Computed values

Q: What does r2SCAN meta-GGA give for MgHf4Zn5 [P4/mmm]?
A: The theoretical E_g (with SOC) is 0.00 eV.

Q: What does HSE06 hybrid DFT give for ordered SnSe0.8S0.2 [I4/mmm]?
A: The theoretical E_g (with SOC) is 0.18 eV.

When PdTaTe5 (Cmcm) is measured, the band gap is 0 eV (layered orthorhombic, metallic, no gap).
Task: estimate the HSE06 hybrid DFT result for PdTaTe5 [Cmcm].
Answer: theoretical E_g (with SOC) 0.00 eV

Q: What does r2SCAN meta-GGA give for Sr6PtAu3 [P21/c]?
A: The theoretical E_g (with SOC) is 0.00 eV.

Q: What does HSE06 hybrid DFT give for ordered Cs0.5Rb0.375Na0.125F [R-3m]?
A: The theoretical E_g (with SOC) is 7.26 eV.

Task: estimate the r2SCAN+U result for Ba4MnO12Sb3 [Im-3m].
Answer: theoretical E_g (with SOC) 0.00 eV

Q: What does r2SCAN meta-GGA give for Ir5MoNb4 [P4/mmm]?
A: The theoretical E_g (with SOC) is 0.00 eV.

In experiments on GaSe (P63/mmc), the band gap is 2.0 eV.
Q: What does r2SCAN's bands with HSE06's correction to the gap (with spin-orbit coupling) give for β-GaSe [P6_3/mmc] (temperature: 300, carriers: holes, doping: 19)?
A: The theoretical E_g (with SOC) is 1.65 eV.

Q: What does r2SCAN meta-GGA give for CsRe(CN)3 [Fm-3m]?
A: The theoretical E_g (with SOC) is 0.00 eV.

Task: estimate the r2SCAN meta-GGA result for AuRh2Ti3 [P4/mmm].
Answer: theoretical E_g (with SOC) 0.00 eV

Task: estimate the HSE06 hybrid DFT result for LiMgPdSb [F-43m].
Answer: theoretical E_g (with SOC) 0.00 eV

Task: estimate the r2SCAN meta-GGA result for ScHf2Sb [Cmcm].
Answer: theoretical E_g (with SOC) 0.00 eV

Task: estimate the r2SCAN+rVV10 result for I8Li2Pa [C2/m].
Answer: theoretical E_g (with SOC) 0.00 eV

Q: What does r2SCAN meta-GGA give for HNpPPt [P3m1]?
A: The theoretical E_g (with SOC) is 0.00 eV.

Task: estimate the r2SCAN meta-GGA result for InSnZr4 [P4/mcc].
Answer: theoretical E_g (with SOC) 0.00 eV

Task: estimate the r2SCAN meta-GGA result for Ca8PtSn2 [C2/m].
Answer: theoretical E_g (with SOC) 0.00 eV

Task: estimate the HSE06 hybrid DFT result for a statistically disordered mixed crystal of Cu2Cd0.375Zn0.625GeS4 [Pmn2_1].
Answer: theoretical E_g (with SOC) 1.72 eV and theoretical bowing parameter b of the energy gap 0.02 eV

Task: estimate the HSEsol result for Ag16Ca7CdTe16 [P2/m].
Answer: theoretical E_g (with SOC) 0.70 eV, density 6.54 g cm⁻³ and energy above the convex hull of competing phases 13 meV/atom

Task: estimate the HSE06 hybrid DFT result for LaPtAs [P63/mmc].
Answer: theoretical E_g (with SOC) 0.00 eV

Measurements on Si0.5Ge0.5 (alloy, amorphous) find an optical gap of 1.43 eV (film, hydrogenated a-Si,Ge:H, about 50 at.% Ge, magnetron sputtered, Tauc plot).
Task: estimate the r2SCAN+rVV10 result for ordered Si0.5Ge0.5 [F-43m].
Answer: theoretical E_g (with SOC) 0.66 eV

Task: estimate the r2SCAN meta-GGA result for Cu2Pt5Zr [I4/mmm].
Answer: theoretical E_g (with SOC) 0.00 eV

Task: estimate the HSE06 hybrid DFT result for a statistically disordered mixed crystal of In1.5Sc4.5WO12 [R-3].
Answer: theoretical E_g (with SOC) 4.51 eV

Task: estimate the HSE06 hybrid DFT result for a random alloy of Cu2Cd0.333Zn0.667GeSe4 [I-42m].
Answer: theoretical E_g (with SOC) 0.78 eV and theoretical bowing parameter b of the energy gap -0.04 eV

Q: What does r2SCAN meta-GGA give for BaAg6Sn4 [P-6m2]?
A: The theoretical E_g (with SOC) is 0.00 eV.